First-principles data

Crystal	Symmetry	Case	Functional	Result	measured
B3 MgTe	-	-	DFT-r2SCAN	theoretical band gap 3.10 eV	band gap 3.5 eV (quoted in the Experimental column of Table 1)
Ag2Sn	-	(100) film, about 7 Å thick, with Zr for the outermost Sn	HISS	theoretical band gap 0.00 eV	-
Ba₆Cd₂In	Fmmm	-	DFT-r2SCAN	mean Bader basin volume (Ba) 43.5 Å³; mean Bader basin volume (Cd) 54.8 Å³; mean Bader basin volume (In) 58.5 Å³	-
KBiNiBr6	P312	-	r2SCAN+U+rVV10	energy above hull 45 meV/atom; density 4.41 g/cm³; formation energy with spin-orbit coupling -0.958 eV/atom	-